With optB88-vdW, we obtain for B2 RhHo a length of lattice vector a of 3.396 Å. Experimentally, RhHo (Pm-3m) has a = 3.388 Å (diffraction).

With r²SCAN, we obtain for CuYS2 [P-421m, no. 113] a length of lattice vector a of 6.247 Å, a unit cell dimension c of 4.205 Å, a calculated density of 4.383 g cm⁻³ and a mean nearest-neighbour distance of 2.495 Å.

Calculations on TaRhCu2 [I-4m2] with PBEsol yield a length of lattice vector a of 3.740 Å, a unit cell dimension c of 7.647 Å, a calculated density of 12.76 g cm⁻³ and a mean nearest-neighbour distance of 2.645 Å.

With r²SCAN, we obtain for Sn3TiS4Te4 [C2, no. 5] (under biaxial strain of +1.5% in the (100) plane) a length of lattice vector a of 12.82 Å, a lattice parameter b of 7.917 Å, a unit cell dimension c of 7.839 Å, a calculated density of 5.088 g cm⁻³, a mean nearest-neighbour distance of 2.635 Å and a shortest bond length from S to its first coordination sphere of 2.417 Å.

Calculations on Au3Ho [Pmmn, no. 59] with PBE+D3 yield a length of lattice vector a of 4.967 Å, a lattice parameter b of 6.044 Å and a unit cell dimension c of 5.101 Å. Experimentally, Au3Ho (Pmmn) has a = 4.966, b = 6.06, c = 5.086 Å (diffraction, on the paper's own axes).

With r²SCAN, we obtain for substitutional platinum on the tungsten site in WAs2 [C2/m, no. 12] (1/12 substitution) a length of lattice vector a of 9.065 Å, a lattice parameter b of 3.438 Å, a unit cell dimension c of 7.651 Å, a mean dopant–neighbour distance over the 11 closest atoms of 2.909 Å and a ΔV/V (per-atom volumes) of 1.347 %.

With r²SCAN, we obtain for substitutional silicon on the tin site in Sn2Pd9V [P4/mmm, no. 123] (1/4 substitution) a length of lattice vector a of 3.940 Å, a unit cell dimension c of 11.78 Å, a mean dopant–neighbour distance over the 12 closest atoms of 2.764 Å and a ΔV/V (per-atom volumes) of -1.835 %.

Calculations on Y2O2Te [I4/mmm, no. 139] (under biaxial strain of -1% in the (110) plane) with r²SCAN yield a length of lattice vector a of 3.915 Å, a unit cell dimension c of 12.34 Å, a calculated density of 5.926 g cm⁻³, a mean nearest-neighbour distance of 2.468 Å, a shortest bond length from Y to its first coordination sphere of 2.234 Å and a longest Y–neighbour distance in the first coordination sphere of 2.234 Å.

Calculations on InCsCl3 [I4/m, no. 87] with PBEsol yield a length of lattice vector a of 16.859 Å.

With r2SCAN0, we obtain for CdTbCsSe3 [Cmcm, no. 63] a length of lattice vector a of 4.278 Å, a lattice parameter b of 16.099 Å and a unit cell dimension c of 11.171 Å. Experiment gives it a = 4.261, b = 15.832, c = 11.11 Å (153 K, diffraction, on the paper's own axes).

Calculations on PtSO4 [I-4, no. 82] with r²SCAN yield a length of lattice vector a of 6.001 Å, a unit cell dimension c of 4.067 Å, a calculated density of 6.601 g cm⁻³ and a mean nearest-neighbour distance of 1.573 Å.

With HSE06, we obtain for ScNaAs2O7 [C2, no. 5] (under biaxial strain of +2% in the (001) plane) a length of lattice vector a of 7.116 Å, a lattice parameter b of 8.965 Å, a unit cell dimension c of 4.760 Å, a calculated density of 3.693 g cm⁻³, a mean nearest-neighbour distance of 1.777 Å and a shortest bond length from As to its first coordination sphere of 1.669 Å. Experimentally, ScNaAs2O7 (C2) has a = 6.959, b = 8.712, c = 4.817 Å (single crystal, 293 K, single-crystal X-ray diffraction, on the paper's own axes).

With r²SCAN, we obtain for MnNiZn2 [I4/mmm] (at 3 GPa) a length of lattice vector a of 3.743 Å, a unit cell dimension c of 7.104 Å, a calculated density of 8.154 g cm⁻³, a mean nearest-neighbour distance of 2.580 Å and a ⟨d_NN⟩ (Ni site, 12-fold coordination) of 2.602 Å.

Calculations on MoAs2 [C2/m, no. 12] with r²SCAN yield a length of lattice vector a of 9.073 Å, a lattice parameter b of 3.327 Å, a unit cell dimension c of 7.744 Å, a calculated density of 8.014 g cm⁻³, a mean nearest-neighbour distance of 2.545 Å and an angle between the a and c axes of the conventional cell of 119.4 deg. Experiment gives MoAs2 (C2/m) a = 9.064, b = 3.295, c = 7.715 Å (on the paper's own axes).

Calculations on Sn3WS6Se2 [Pm, no. 6] with rev-vdW-DF2 yield a length of lattice vector a of 6.565 Å, a lattice parameter b of 3.628 Å, a unit cell dimension c of 11.67 Å, a calculated density of 5.319 g cm⁻³, a mean nearest-neighbour distance of 2.523 Å and an angle between the a and c axes of the conventional cell of 90.79 deg.

With r²SCAN, we obtain for CuRhTe4 [P2/m, no. 10] a length of lattice vector a of 5.411 Å, a lattice parameter b of 3.971 Å, a unit cell dimension c of 7.202 Å, a calculated density of 7.263 g cm⁻³, a mean nearest-neighbour distance of 2.622 Å and an angle between the a and c axes of the conventional cell of 91.04 deg.